crystal & symmetry & case & method & remark & result & experimental value \\
\hline
Pm-3m TbMg(100) on I41md TaP(001) & - & - & r2SCAN+rVV10 & - & ΔΦ (film relative to the substrate) -1.63 eV & - \\
hexagonal AlZnZr$_{4}$C$_{2}$ & #187 & - & r²SCAN & - & imaginary part of the interband dielectric function at 0.5 eV 36; imaginary part of the interband dielectric function at 0.75 eV 30; imaginary part of the interband dielectric function at 1 eV 31; imaginary part of the interband dielectric function at 1.25 eV 24; imaginary part of the interband dielectric function at 1.5 eV 16; imaginary part of the interband dielectric function at 2 eV 10 & - \\
hafnium nitride (100)/nickel diantimonide (101) interface & - & - & r2SCAN+rVV10 & - & interfacial work of separation 1.82 J/m2; shortest interatomic distance across the interface 2.84 Å; ΔΦ (film relative to the substrate) -2.57 eV & - \\
tetragonal Mg$_{5}$Sc$_{2}$Li & #139 & - & r²SCAN & - & hyperbolic window width 0.00 eV; absorptive part ε$_{2}$ of the interband dielectric function averaged from 800 to 2500 nm 28 & - \\
triclinic Ga$_{2}$ZnTe$_{3}$S & #1 & n-type conduction & HSE06 + SOC & - & Seebeck coefficient (1e+18 cm⁻³ doping, 300 K) -313 μV K⁻¹; Seebeck coefficient (1e+19 cm⁻³ doping, 300 K) -136 μV K⁻¹; Seebeck coefficient (1e+20 cm⁻³ doping, 300 K) -60 μV K⁻¹ & - \\
trigonal Au$_{3}$RbSe$_{2}$ & #164 & n-type conduction & HSE06 + SOC & - & Seebeck coefficient (1e+18 cm⁻³ doping, 600 K) -519 μV K⁻¹; Seebeck coefficient (1e+19 cm⁻³ doping, 600 K) -322 μV K⁻¹; Seebeck coefficient (1e+20 cm⁻³ doping, 600 K) -147 μV K⁻¹; Seebeck coefficient (1e+21 cm⁻³ doping, 600 K) -72 μV K⁻¹ & - \\
tetragonal SnIn$_{12}$Ca$_{3}$ & #123 & - & r²SCAN & - & bulk resistivity times mean free path along the axis where the product is largest 23.4 ×10⁻¹⁶ Ω m² & - \\
cubic TaTi$_{3}$N$_{4}$ & #221 & neutral V$_{Ta}$ center, at the Ta-rich extreme & r²SCAN & - & formation energy of the unrelaxed defect 2.02 eV; ΔM$_{tot}$ 0.0 Bohr magnetons & - \\
orthorhombic Gd$_{2}$BaTe$_{4}$ & #62 & - & r2SCAN+rVV10 & - & one-dimensional rms displacement of Ba atoms at 298 K 0.112 Å; one-dimensional rms displacement of Gd atoms at 298 K 0.104 Å; one-dimensional rms displacement of Te atoms at 298 K 0.106 Å & - \\
tetragonal NiCaO$_{2}$ & #123 & P = 4 GPa & HSE06 & doubtful & calculated minimum direct energy gap 2.540 eV; maximum local spin moment 0.001 Bohr magnetons & - \\
tetragonal AlMnCo$_{2}$ & #123 & - & r2SCAN + SOC & - & spin-only saturation magnetization μ₀M_s 1.05 T & AlMnCo2 (Fm-3m): saturation magnetisation = 0.988 T (bulk) \\
Ba3SrNb2O9 & P-3m1 & - & r²SCAN & - & zz component of the Sr electric-field-gradient tensor in its principal axis system -8.93 ×10²¹ V/m²; η$_{Q}$(Sr) 0.00; magnitude of the Sr quadrupole coupling constant 65.8 MHz; highest NQR transition frequency for Sr 11.0 MHz; zz component of the Nb electric-field-gradient tensor in its principal axis system 2.89 ×10²¹ V/m²; η$_{Q}$(Nb) 0.00 & - \\
orthorhombic NiCo$_{5}$ & #65 & - & r²SCAN & - & cell volume per atom 10.8 A^3/atom & - \\
trigonal Ge$_{2}$As$_{2}$Te$_{5}$ & #164 & (10$\bar{1}$0)-plane biaxial strain: -0.8% & rVV10 & without LO-TO splitting & highest phonon wavenumber at q = 0 (without LO–TO splitting) 177 cm^-1 & - \\
tetragonal Al$_{3}$La$_{2}$O$_{6}$N & #113 & - & r²SCAN & - & density 4.75 g/cm3; cohesive energy 6.58 eV per atom & - \\
orthorhombic InFeO$_{3}$ & #62 & - & r2SCAN+U & - & cell volume per atom 10.8 A^3/atom & InFeO3 (P63/mmc): volume = 11.67 Å³/atom (296 K, diffraction) \\
orthorhombic Mg3 S1 Se1 Te1 & Imm2, No. 44 & - & BLYP+D3(BJ) & - & wavenumber of the lowest-lying optical phonon at the Brillouin zone centre (negative if imaginary) 49.82 cm^-1 & - \\
orthorhombic AlPtGd & #62 & - & r²SCAN & - & d ln μ/d ln V of the magnetic moment μ 0.06; B 117 GPa & - \\
tungsten disilicide (110)–h-BN monolayer interface & - & - & r2SCAN+rVV10 with HSE06 band edges & - & Schottky barrier to the conduction band 2.777 eV; Schottky barrier to the valence band 2.843 eV & - \\
rhombohedral PbMg$_{5}$Li$_{3}$Sb$_{3}$ & #160 & - & r2SCAN shifted to the HSE06 gap + SOC & - & static refractive index n(0) 3.21; electronic dielectric constant 10.3; real refractive index (589 nm) 3.94; long-wavelength Δn 0.105; birefringence (λ = 589 nm) 0.096; direct absorption edge (α = 1 μm⁻¹) 1.16 eV & - \\
titanium diantimonide (101)/LuIr$_{2}$(110) interface & - & - & r2SCAN+rVV10 & - & interfacial work of separation 3.24 J/m2; shortest interatomic distance across the interface 2.40 Å; ΔΦ (film relative to the substrate) -0.32 eV & - \\
trigonal LuCaNaF$_{6}$ & #143 & - & r²SCAN & - & formation enthalpy -4.08 eV per atom & - \\
monoclinic Al$_{8}$NbPt$_{6}$ & #8 & two dopants in close proximity & BEEF-vdW & - & density of states N(E) averaged over approximately E$_{F}$ ± 0.4 eV 0.361 states/eV per atom & - \\
GaCrMoO6 & P42nm & - & r2SCAN+U shifted to the HSE06 gap & - & n$_{⊥c}$ (λ = 589 nm) 2.75; index of refraction along c at a wavelength of 589 nm 2.82 & - \\